Calculated properties

Fr2Pu2O7 in C2/m by r2SCAN+U => principal EFG component Vzz at the Fr site 6.48 ×10²¹ V/m², EFG asymmetry parameter η at the Fr site 0.68
rock-salt silver bromide by BEEF-vdW => B0 33 GPa [experiment: bulk modulus = 40.5 GPa]
ordered ZrAs0.2P0.8 in #71 by r²SCAN => ħω_p 5.77 eV, rms electron group velocity at EF 7.17 ×10⁵ m/s, product of electrical resistivity ρ and carrier mean free path λ 11.2 ×10⁻¹⁶ Ω m², minimum unscreened plasma frequency 5.18 eV, ωp,max 6.38 eV, ρλ product along the best axis 9.39 ×10⁻¹⁶ Ω m²
Ag3PO4 (silver orthophosphate) in #121 by r²SCAN => energy above the ground-state hull 35 meV/atom, cohesive energy Ec 4.12 eV/atom, crystal density 6.07 g cm⁻³ [experiment: Ag3PO4 (cubic, P-43n): density = 6.37 g/cm³ (298 K)]
YAgIn in #194 by r²SCAN => principal EFG component Vzz at the Y site -2.16 ×10²¹ V/m², EFG asymmetry parameter η at the Y site 0.00, principal EFG component Vzz at the Ag site 9.46 ×10²¹ V/m², EFG asymmetry parameter η at the Ag site 0.00, principal EFG component Vzz at the In site 18.6 ×10²¹ V/m², EFG asymmetry parameter η at the In site 0.00
AgBiP2S6 in #2, point defect N_S, 2i site at (0.32, 0.3, 0.03), under the growth conditions most favorable for the defect by r2SCAN+rVV10 with HSE06 band edges (remark: further charges may be stable) => energy of defect formation with the Fermi level at the gap centre 1.89 eV
melt-quenched amorphous Hf0.91La0.09Ox by r2SCAN+rVV10 (remark: a learned potential made the glass) => isochoric specific heat capacity from harmonic phonons at 500 K 0.321 J/g·K, isochoric specific heat capacity from harmonic phonons at 600 K 0.331 J/g·K
La2Fe3Sn5 in #3 by r²SCAN (remark: the magnetic order is undecided) => magnetic moment per atom 0.80 Bohr magnetons per atom
ScSbTe in #139 by r2SCAN+rVV10 => principal EFG component Vzz at the Sc site -0.45 ×10²¹ V/m², EFG asymmetry parameter η at the Sc site 0.00, Sc NQCC (absolute value) 2.39 MHz, position of the highest-frequency peak in the scandium NQR spectrum 0.511 MHz, principal EFG component Vzz at the Sb site -32.8 ×10²¹ V/m², EFG asymmetry parameter η at the Sb site 0.08
GdSc2ZnN in #123 by HSE => minimum optical phonon frequency ω_min at the Γ point (imaginary modes negative) 89.31 1/cm
In2ThCl6 in P21/c by r2SCAN+rVV10 shifted to the HSE06 gap => long-wavelength refractive index 1.93, electronic dielectric constant 3.72, refractive index at 589 nm 1.99, long-wavelength refractive-index anisotropy 0.009, birefringence (λ = 589 nm) 0.011, Abbe's number 21
Hf6PdBi2 in #189 by r²SCAN => Fermi-level DOS projected onto Hf 5d orbitals (per eV per Hf atom) 0.68, Fermi-level DOS projected onto Pd 4d orbitals (per eV per Pd atom) 0.17, Fermi-level DOS projected onto Bi 6s orbitals (per eV per Bi atom) 0.006, Fermi-level DOS projected onto Bi 6p orbitals (per eV per Bi atom) 0.049
TiNb2Sn in P4/mmm by r²SCAN => mean Bader charge on titanium atoms 1.01 e, mean Bader charge on niobium atoms 0.09 e, mean Bader charge on tin atoms -1.18 e
CaLaPdGa in #216 by PET-OMat-S (machine-learned potential) => minimum optical phonon frequency ω_min at the Γ point (imaginary modes negative) 51.24 1/cm
CoSe (cobalt(II) selenide), nanosheet by HSE => work function 4.56 eV
1L-PtSTe/1L-PtS2 by r2SCAN+rVV10 with HSE06 band edges => barrier height for electrons going from PtS2 to PtSTe 0.260 eV
BaSnS2 in #6 by r2SCAN+rVV10 => elastic modulus c44 30.3 GPa, elastic modulus c55 17.0 GPa, elastic modulus c66 38.1 GPa, elastic modulus c15 -9.0 GPa, elastic modulus c25 -0.4 GPa, elastic modulus c35 -3.7 GPa
HfTi4Al in #65 by r²SCAN => Curie-Weiss temperature θCW -16 K
rutile magnesium fluoride, +2% isotropic strain within the (110) plane by LDA => average volume per atom 11.1 Å³ per atom [experiment: unstrained MgF2 (P42/mnm): volume = 10.88 Å³/atom (diffraction)]
Ti5ZnSb3 in #193 by r²SCAN => maximum ρλ over the transport axes 29.0 ×10⁻¹⁶ Ω m²
TbWB4 in #55 by r²SCAN (remark: 4f levels left out) => energy above the ground-state hull 0.0 meV/atom, crystal density 10.04 g cm⁻³, SOC-corrected formation energy -0.634 eV/atom
Ta3VC2 in #6, in the Ta3NbC2 lattice by r²SCAN => DOS within ~0.2 eV of EF 0.323 states/eV per atom, isotropically averaged Drude plasma energy 3.093 eV, direction-averaged ρλ 23.16 10⁻¹⁶ Ω m²
Fe5Ir3 in #65 by r²SCAN => interband ε2 at 3 eV 21, interband ε2 at 5 eV 8.9
NiMnO2(OH) in #36, evaluated at temperature T = 600 K by r2SCAN+U => median heat-carrier speed in the least thermally conductive direction 3.0 km/s, median τph (heat carriers, lowest-κ direction) 14 ps